In₇P₂As₅ (No. 160) | PET-OMat-S (machine-learned potential) | wavenumber of the lowest-lying optical phonon at the Brillouin zone centre (negative if imaginary): 25.63 cm-1
211 MAX phase V₂AlC, at 12 GPa | PBEsol | e-ph resistivity at 300 K (I ∥ ab): 10.18 micro-ohm cm | phonon resistivity ρph parallel to c at T = 300 K: 50.08 micro-ohm cm | electron-phonon mass enhancement parameter λ: 0.272 | mean free path le of conduction electrons at 300 K: 9.001 nm; vs observed: V2AlC (P63/mmc) at ambient pressure: resistivity 25 μΩ cm (300 K), resistivity 26 μΩ cm (295 K)
B3 ZnO, +2.25% biaxial strain in the (001) plane, other dimensions held | r²SCAN+rVV10 | strain energy Es: 11.03 meV per atom | average in-plane normal stress (+ tensile, − compressive): 6.379 GPa
ScInGa₂O₆(101̄0) slab (No. 164), 8.6 Å film | PBE | calculated Eg: 1.88 eV